- Hg6S5Te (C2, #5): DFT-r2SCAN volume per atom 27.4 Å³ per atom
- CdK2GeCl6 (R3, #146): MS-B86bl volume per atom 29.2 Å³ per atom
- silver orthophosphate (Ag3PO4) (P-3m1, #164): r²SCAN+D3(BJ) volume per atom 13.5 Å³ per atom; vs lab value: Ag3PO4 (P-43n): volume 13.68 Å³/atom (diffraction)
- CrFe2Rh5 (Pbam): DFT-r2SCAN volume per atom 13.4 Å³ per atom
- Mo5Ge3 (I4/mcm): DFT-r2SCAN volume per atom 15.0 Å³ per atom
- B2 CdLa: SCAN volume per atom 29.9 Å³ per atom; vs lab value: volume 29.66 Å³/atom (diffraction)
- In2TaTi3C2 (P3m1, #156): DFT (LDA) volume per atom 14.4 Å³ per atom
- Ta2NiS5 (Cmcm): rev-vdW-DF2 volume per atom 19.5 Å³ per atom